Calculated properties

formula & space group & system & experiment & method & remark & result \\
\hline
Rb2PbPu3O12 & R-3m & - & - & r²SCAN & - & nearest neighbours (Pu–O) 1.82 Å; nearest neighbours (Pb–O) 2.80 Å; nearest neighbours (Rb–O) 2.84 Å \\
trigonal Tl$_{3}$V$_{5}$O$_{14}$ & P31m & - & volume 15.29 Å³/atom (296 K, diffraction) & r²SCAN & - & volume 15.4 Å³/atom \\
La2In & Pnma & - & - & r²SCAN & - & mean Bader basin volume (La) 29.1 Å³; mean Bader basin volume (In) 41.6 Å³ \\
trigonal NaCu$_{2}$Te$_{2}$ & P$\bar{3}$m1 & - & - & LDA & - & shear modulus 13 GPa; Young's modulus 35 GPa \\
orthorhombic LaZn$_{2}$In & Pmma & - & - & r²SCAN & - & formation energy -0.45 eV/atom \\
orthorhombic VMo$_{2}$ & Cmcm & - & - & r²SCAN & - & interband ε2 (0.5 eV) 86; interband ε2 (0.75 eV) 56; interband ε2 (1 eV) 45; interband ε2 (1.25 eV) 42; interband ε2 (1.5 eV) 34; interband ε2 (2 eV) 28 \\
monoclinic Ga$_{3}$AsTe$_{3}$ & Cm & - & - & r2SCAN+rVV10 & - & shear modulus 27.0 GPa; Young's modulus 67.0 GPa; Poisson ratio 0.24; density 5.59 g/cm³; hydrostatic bulk modulus 42.7 GPa; universal anisotropy index 0.73 \\
orthorhombic NaBa$_{2}$Sm$_{3}$Ag$_{2}$O$_{10}$ & Amm2 & - & - & r²SCAN & 4f moments left out & magnetic moment 0.00 μB/atom \\
monoclinic ordered CuGaTe$_{1.5}$S$_{0.5}$ & C2 & - & - & r2SCAN+rVV10 and r2SCAN & - & electron Frohlich coupling 0.115; electron polaron binding 3.3 meV; electron polaron mass 0.11 m_e; hole Frohlich coupling 0.216; hole polaron binding 6.3 meV; mean longitudinal polar phonon 29 meV \\
tetragonal La$_{2}$Pt$_{3}$AgSn$_{4}$ & P$\bar{4}$m2 & - & - & r²SCAN & - & reflectance (450 nm) 39 %; reflectance (550 nm) 50 %; reflectance (633 nm) 49 %; reflectance (650 nm) 48 % \\
Ga4SiO8 & C2/m & electrons & - & HSE06 with spin–orbit coupling & - & Seebeck coefficient at 300 K (doping 1e+18 per cm³) -350 μV/K; Seebeck coefficient at 300 K (doping 1e+19 per cm³) -165 μV/K; Seebeck coefficient at 300 K (doping 1e+20 per cm³) -46 μV/K \\
Ag10InSn & C2/m & - & - & PET-OMat-S (machine-learned potential) & - & lowest optical phonon at the zone centre (negative if imaginary) 53.17 cm⁻¹ \\
tetragonal UCo$_{2}$Ge$_{2}$ & I4/mmm & +2.4% biaxial strain in the (001) plane & - & r²SCAN & - & magnetic moment 0.83 μB/atom \\
rhombohedral KCeSeS & R3m & - & - & r2SCAN+rVV10 & - & hole mass (in the ab plane) 25 m_e \\
tetragonal AgCuIn$_{2}$Te$_{4}$ & I$\bar{4}$ & - & - & r2SCAN and r2SCAN+rVV10 & - & static dielectric constant 13.3 \\
triclinic V$_{3}$SeI$_{7}$ & P1 & - & - & r2SCAN+U+rVV10 & - & electron effective mass 4.30 m_e \\
monoclinic Ba$_{2}$Sr$_{2}$Pt & C2/m & - & - & r2SCAN+rVV10 & - & electrons per atom (filled shells, Ba 5p) 6.0; band centre from the Fermi level (filled shells, Ba 5p) -14.43 eV; electrons per atom (filled shells, Pt 5d) 9.5; band centre from the Fermi level (filled shells, Pt 5d) -3.18 eV \\
Ca2ScHfO6 & P21/c & - & - & HSE06 & - & calculated band gap 0.00 eV \\
tetragonal Mg$_{2}$ZnSeTe$_{2}$ & I$\bar{4}$m2 & - & - & r²SCAN & - & electron effective mass 0.18 m_e \\
rhombohedral Na$_{4}$Mn$_{3}$TaS$_{8}$ & R$\bar{3}$m & - & - & r²SCAN & - & states at Fermi level with spin-orbit coupling 0.33 per eV per atom; cohesive energy with spin-orbit coupling 4.02 eV/atom \\
rhombohedral Cu$_{4}$SnP$_{10}$ & R3m & at 300 K & - & r²SCAN & - & lattice thermal conductivity 2.5 W/(m K); isotopically pure lattice thermal conductivity 2.6 W/(m K); lattice thermal conductivity in 100 nm grains 2.0 W/(m K); lattice thermal diffusivity 1.3 mm²/s; isochoric heat capacity 1.95 MJ/(m³ K); heat capacity weighted anharmonic linewidth percent of frequency 2.0 \\
Ni2In-type MnPtGa & - & (10$\bar{1}$1) surface plane, outermost layer half a plane of Mn, subsurface Ga & - & r²SCAN & - & tensile surface stress averaged over directions 1.9 N/m \\
NiAs-type ScTe & - & (20$\bar{2}$1) surface plane & - & r2SCAN+rVV10 & - & work function 3.20 eV \\
orthorhombic ordered InAs$_{0.25}$P$_{0.75}$ & Amm2 & As vacancy defect, in the growth that favours it most & - & r2SCAN+rVV10 with HSE06 band edges & further charges may be stable & formation energy with Fermi level in mid gap 1.63 eV \\